Computed values

Within r2SCAN, Al1 As1 Ca1 O1 (#186) is found to have a heat capacity at constant volume (50 K) of 15.6 J/(mol K), a heat capacity at constant volume (100 K) of 42.4 J/(mol K), a heat capacity at constant volume (200 K) of 72.0 J/(mol K), a heat capacity at constant volume (298 K) of 84.4 J/(mol K), a heat capacity at constant volume (600 K) of 95.2 J/(mol K) and a heat capacity at constant volume (1000 K) of 98.0 J/(mol K).

Fe3(PO4)2·8H2O (C2/m) was studied in r²SCAN+U+rVV10, where its heat capacity at constant volume (50 K) equals 59 J/(mol K), its heat capacity at constant volume (100 K) equals 189 J/(mol K), its heat capacity at constant volume (200 K) equals 363 J/(mol K), its heat capacity at constant volume (298 K) equals 477 J/(mol K), its heat capacity at constant volume (600 K) equals 655 J/(mol K) and its heat capacity at constant volume (1000 K) equals 755 J/(mol K).

alpha-molybdenum disilicide (MoSi2) was studied in r2SCAN, where its heat capacity at constant volume (50 K) equals 3.3 J/(mol K), its heat capacity at constant volume (100 K) equals 22.8 J/(mol K), its heat capacity at constant volume (200 K) equals 51.9 J/(mol K), its heat capacity at constant volume (298 K) equals 63.0 J/(mol K), its heat capacity at constant volume (600 K) equals 71.7 J/(mol K) and its heat capacity at constant volume (1000 K) equals 73.8 J/(mol K). In experiments on it, the heat capacity is 66.6 J/(mol K) (C11b).

Br6 Ce1 Li2 (#162) was studied in r²SCAN+rVV10, where its heat capacity at constant volume (50 K) equals 104.4 J/(mol K), its heat capacity at constant volume (100 K) equals 167.4 J/(mol K), its heat capacity at constant volume (200 K) equals 206.1 J/(mol K), its heat capacity at constant volume (298 K) equals 216.0 J/(mol K), its heat capacity at constant volume (600 K) equals 222.3 J/(mol K) and its heat capacity at constant volume (1000 K) equals 224.1 J/(mol K).

Within r²SCAN+rVV10, As3 O1 Sr3 Ta1 (#62) is found to have a heat capacity at constant volume (50 K) of 71.2 J/(mol K), a heat capacity at constant volume (100 K) of 131.2 J/(mol K), a heat capacity at constant volume (200 K) of 171.2 J/(mol K), a heat capacity at constant volume (298 K) of 184.8 J/(mol K), a heat capacity at constant volume (600 K) of 195.2 J/(mol K) and a heat capacity at constant volume (1000 K) of 197.6 J/(mol K).

Within r2SCAN, Ba1 Ir2 O6 (#146) is found to have a heat capacity at constant volume (50 K) of 34.2 J/(mol K), a heat capacity at constant volume (100 K) of 73.8 J/(mol K), a heat capacity at constant volume (200 K) of 135.9 J/(mol K), a heat capacity at constant volume (298 K) of 171.9 J/(mol K), a heat capacity at constant volume (600 K) of 207.9 J/(mol K) and a heat capacity at constant volume (1000 K) of 218.7 J/(mol K).

Bi6 O12 Se1 (#148) was studied in r2SCAN, where its heat capacity at constant volume (50 K) equals 106 J/(mol K), its heat capacity at constant volume (100 K) equals 209 J/(mol K), its heat capacity at constant volume (200 K) equals 336 J/(mol K), its heat capacity at constant volume (298 K) equals 395 J/(mol K), its heat capacity at constant volume (600 K) equals 450 J/(mol K) and its heat capacity at constant volume (1000 K) equals 466 J/(mol K).

O7 Pt2 Sc2 (#227) was studied in r2SCAN, where its heat capacity at constant volume (50 K) equals 20 J/(mol K), its heat capacity at constant volume (100 K) equals 69 J/(mol K), its heat capacity at constant volume (200 K) equals 152 J/(mol K), its heat capacity at constant volume (298 K) equals 199 J/(mol K), its heat capacity at constant volume (600 K) equals 251 J/(mol K) and its heat capacity at constant volume (1000 K) equals 265 J/(mol K).

Ag3 Mg2 O6 Sb1 (#151) was studied in r2SCAN, where its heat capacity at constant volume (50 K) equals 50 J/(mol K), its heat capacity at constant volume (100 K) equals 103 J/(mol K), its heat capacity at constant volume (200 K) equals 187 J/(mol K), its heat capacity at constant volume (298 K) equals 234 J/(mol K), its heat capacity at constant volume (600 K) equals 280 J/(mol K) and its heat capacity at constant volume (1000 K) equals 292 J/(mol K).

Within r2SCAN, O6 Rh1 Sr3 Y1 (#167) is found to have a heat capacity at constant volume (50 K) of 37 J/(mol K), a heat capacity at constant volume (100 K) of 106 J/(mol K), a heat capacity at constant volume (200 K) of 190 J/(mol K), a heat capacity at constant volume (298 K) of 228 J/(mol K), a heat capacity at constant volume (600 K) of 261 J/(mol K) and a heat capacity at constant volume (1000 K) of 270 J/(mol K).

Ag2 Ge1 Hg1 Te4 (#82) was studied in r²SCAN+rVV10, where its heat capacity at constant volume (50 K) equals 108.0 J/(mol K), its heat capacity at constant volume (100 K) equals 161.6 J/(mol K), its heat capacity at constant volume (200 K) equals 188.0 J/(mol K), its heat capacity at constant volume (298 K) equals 194.4 J/(mol K), its heat capacity at constant volume (600 K) equals 198.4 J/(mol K) and its heat capacity at constant volume (1000 K) equals 199.2 J/(mol K).

Cl9 Cs3 V2 (#194) was studied in r²SCAN+U+rVV10, where its heat capacity at constant volume (50 K) equals 140 J/(mol K), its heat capacity at constant volume (100 K) equals 238 J/(mol K), its heat capacity at constant volume (200 K) equals 308 J/(mol K), its heat capacity at constant volume (298 K) equals 329 J/(mol K), its heat capacity at constant volume (600 K) equals 344 J/(mol K) and its heat capacity at constant volume (1000 K) equals 347 J/(mol K).

Within r2SCAN, CuZnF4 (C2/c) is found to have a heat capacity at constant volume (50 K) of 26.4 J/(mol K), a heat capacity at constant volume (100 K) of 64.2 J/(mol K), a heat capacity at constant volume (200 K) of 108.6 J/(mol K), a heat capacity at constant volume (298 K) of 127.8 J/(mol K), a heat capacity at constant volume (600 K) of 143.4 J/(mol K) and a heat capacity at constant volume (1000 K) of 147.6 J/(mol K).

Within r2SCAN, Li2 Nb1 O6 Ta1 (#146) is found to have a heat capacity at constant volume (50 K) of 19 J/(mol K), a heat capacity at constant volume (100 K) of 67 J/(mol K), a heat capacity at constant volume (200 K) of 147 J/(mol K), a heat capacity at constant volume (298 K) of 188 J/(mol K), a heat capacity at constant volume (600 K) of 230 J/(mol K) and a heat capacity at constant volume (1000 K) of 242 J/(mol K).

Within r²SCAN+rVV10, C4H3AgN2O (#14) is found to have a heat capacity at constant volume (50 K) of 34 J/(mol K), a heat capacity at constant volume (100 K) of 62 J/(mol K), a heat capacity at constant volume (200 K) of 92 J/(mol K), a heat capacity at constant volume (298 K) of 120 J/(mol K), a heat capacity at constant volume (600 K) of 185 J/(mol K) and a heat capacity at constant volume (1000 K) of 226 J/(mol K).

Sb4Te3 (R-3m) was studied in r²SCAN+rVV10, where its heat capacity at constant volume (50 K) equals 102.2 J/(mol K), its heat capacity at constant volume (100 K) equals 149.1 J/(mol K), its heat capacity at constant volume (200 K) equals 167.3 J/(mol K), its heat capacity at constant volume (298 K) equals 171.5 J/(mol K), its heat capacity at constant volume (600 K) equals 173.6 J/(mol K) and its heat capacity at constant volume (1000 K) equals 174.3 J/(mol K).

La1 P1 Pd1 (#194) was studied in r2SCAN, where its heat capacity at constant volume (50 K) equals 28.5 J/(mol K), its heat capacity at constant volume (100 K) equals 51.9 J/(mol K), its heat capacity at constant volume (200 K) equals 66.6 J/(mol K), its heat capacity at constant volume (298 K) equals 70.8 J/(mol K), its heat capacity at constant volume (600 K) equals 73.8 J/(mol K) and its heat capacity at constant volume (1000 K) equals 74.4 J/(mol K).

Al1 As1 F1 Na1 O4 (#15) was studied in r2SCAN, where its heat capacity at constant volume (50 K) equals 15.2 J/(mol K), its heat capacity at constant volume (100 K) equals 52.8 J/(mol K), its heat capacity at constant volume (200 K) equals 111.2 J/(mol K), its heat capacity at constant volume (298 K) equals 143.2 J/(mol K), its heat capacity at constant volume (600 K) equals 180.0 J/(mol K) and its heat capacity at constant volume (1000 K) equals 192.0 J/(mol K).

Am1 I1 O1 (#129) was studied in r²SCAN+rVV10, where its heat capacity at constant volume (50 K) equals 30.9 J/(mol K), its heat capacity at constant volume (100 K) equals 47.7 J/(mol K), its heat capacity at constant volume (200 K) equals 62.7 J/(mol K), its heat capacity at constant volume (298 K) equals 68.4 J/(mol K), its heat capacity at constant volume (600 K) equals 73.2 J/(mol K) and its heat capacity at constant volume (1000 K) equals 74.1 J/(mol K).

SnNb2O6 (tin niobate) (#160) was studied in r2SCAN, where its heat capacity at constant volume (50 K) equals 33.3 J/(mol K), its heat capacity at constant volume (100 K) equals 79.2 J/(mol K), its heat capacity at constant volume (200 K) equals 143.1 J/(mol K), its heat capacity at constant volume (298 K) equals 174.6 J/(mol K), its heat capacity at constant volume (600 K) equals 208.8 J/(mol K) and its heat capacity at constant volume (1000 K) equals 218.7 J/(mol K).

Within r²SCAN+rVV10, Bi2 Eu1 Mg2 (#164) is found to have a heat capacity at constant volume (50 K) of 58.0 J/(mol K), a heat capacity at constant volume (100 K) of 92.5 J/(mol K), a heat capacity at constant volume (200 K) of 114.5 J/(mol K), a heat capacity at constant volume (298 K) of 119.5 J/(mol K), a heat capacity at constant volume (600 K) of 123.5 J/(mol K) and a heat capacity at constant volume (1000 K) of 124.5 J/(mol K). Experiment gives Bi2 Eu1 Mg2 (P-3m1) a heat capacity of 122 J/(mol K) (trigonal CaAl2Si2-type, single crystal, 300 K, PPMS heat capacity).

Within r2SCAN, Ga1 O3 Sc1 (#15) is found to have a heat capacity at constant volume (50 K) of 9.5 J/(mol K), a heat capacity at constant volume (100 K) of 33.0 J/(mol K), a heat capacity at constant volume (200 K) of 71.0 J/(mol K), a heat capacity at constant volume (298 K) of 92.5 J/(mol K), a heat capacity at constant volume (600 K) of 114.5 J/(mol K) and a heat capacity at constant volume (1000 K) of 121.0 J/(mol K).

Pt1 Sb1 Tm1 (#216) was studied in r2SCAN, where its heat capacity at constant volume (50 K) equals 32.4 J/(mol K), its heat capacity at constant volume (100 K) equals 58.5 J/(mol K), its heat capacity at constant volume (200 K) equals 70.2 J/(mol K), its heat capacity at constant volume (298 K) equals 72.6 J/(mol K), its heat capacity at constant volume (600 K) equals 74.4 J/(mol K) and its heat capacity at constant volume (1000 K) equals 74.7 J/(mol K).

O4 Sc1 Y1 (#8) was studied in r2SCAN, where its heat capacity at constant volume (50 K) equals 9.0 J/(mol K), its heat capacity at constant volume (100 K) equals 38.4 J/(mol K), its heat capacity at constant volume (200 K) equals 89.4 J/(mol K), its heat capacity at constant volume (298 K) equals 114.0 J/(mol K), its heat capacity at constant volume (600 K) equals 138.6 J/(mol K) and its heat capacity at constant volume (1000 K) equals 145.2 J/(mol K).